Computed values

Crystal & Space group & Method & Remark & Result & expt. \\
\hline
LaAu4Sn12 & Im-3 & r2SCAN & metallic, and in good metals electrons carry most of the heat & bulk/shear modulus ratio 2.59; speed of longitudinal sound waves 3.53 km/s; transverse elastic wave velocity vt 1.78 km/s; average speed of sound 2.00 km/s; Debye temperature (ΘD) 201 K; minimum phonon thermal conductivity 0.45 W/m·K & - \\
C5H12N8O8 & No. 82 & r2SCAN+rVV10 & - & C16 -6.3 GPa & - \\
Ni5Al3 & Cmmm & r2SCAN & without LO-TO splitting & maximum zone-center phonon frequency (no LO-TO splitting) 409 cm-1 & - \\
alpha-Ta & - & revPBE & - & bulk modulus B 191 GPa & bulk modulus = 197.8 GPa (polycrystal, ultrasonic interferometry with X-ray diffraction to 12 GPa) \\